formula, symmetry, system, method, remark, result, observed
Mn2OSe, P-4m2, -, r2SCAN, -, formation enthalpy -1.38 eV/atom, -
NaLaCu2P2, P-3m1, -, r2SCAN, -, "unscreened plasma frequency ωp from the r²SCAN functional 1.85 eV; r2SCAN resistivity of a square wire of width 8 nm at 300 K 87.9 μΩ·cm; Ziman resistivity ρe-ph at T = 77 K (r²SCAN) 5.92 μΩ·cm; phonon-limited TCR at 300 K 0.374 % per K; electron transport lifetime τtr at 300 K (Drude model, r2SCAN) 33.5 fs; maximum-to-minimum directional resistivity ratio from the r²SCAN functional 2.63", -
Al4P3As, Cm, -, PBEsol, -, lattice parameter along the a axis 12.95 Å; unit cell dimension b 3.907 Å; unit-cell parameter c 6.761 Å; theoretical density 2.719 g/cc; average nearest-neighbor distance 2.377 Å; β (conventional cell) 100.1 deg, -
Ni3ZnGaGe, P-6m2, spin-restricted, r2SCAN, -, theoretical density 7.68 g/cc; cohesion energy 3.95 eV/atom; total DOS at the Fermi energy 0.50 per eV per atom, -
CaVMoO6, Cm, -, r2SCAN, the magnetic order is undecided, largest local moment 0.47 μB; saturation magnetic polarisation Js 0.10 T; energy of the lowest non-ferromagnetic order relative to the ferromagnetic state 1 meV per magnetic atom, -
UO3, P2/m, -, r2SCAN, -, atomic volume 18.5 Å^3/atom, UO3 (Pm-3m): volume 17.82 Å³/atom (diffraction)
RbI, Fm-3m, on the lattice of KI, HSE06, -, theoretical Eg^dir 5.123 eV, "unstrained RbI (rocksalt, Fm-3m): band gap 6.1 eV"
Lu3O4Cl, R-3m, -, HSE06, -, theoretical band gap Eg 5.14 eV, -
ThBeAl, P-62m, -, "the learned potential PET-MAD, at its own relaxed structure and not DFT's", -, mean atomic volume of the MLFF-optimized structure 19.45 Å^3/atom; formation energy ΔEf with structures relaxed and evaluated by a machine-learned interatomic potential -0.205 eV/atom; energy relative to competing phases from a machine-learning potential at its own optimized geometries 111 meV atom⁻¹, -
NaSr4, P6_3/mmc, -, r2SCAN, -, theoretical density 2.30 g/cc; energy relative to competing phases 37 meV atom⁻¹; cohesion energy 1.62 eV/atom; total DOS at the Fermi energy 0.98 per eV per atom, -
SrSnF6, Fm-3m, -, PBE0, -, atomic volume 21.1 Å^3/atom, -
HfTaCN, P4/mmm, -, "phonons alone in PBEsol, at 300 K", -, electron mean free path at 300 K 5.0 nm, -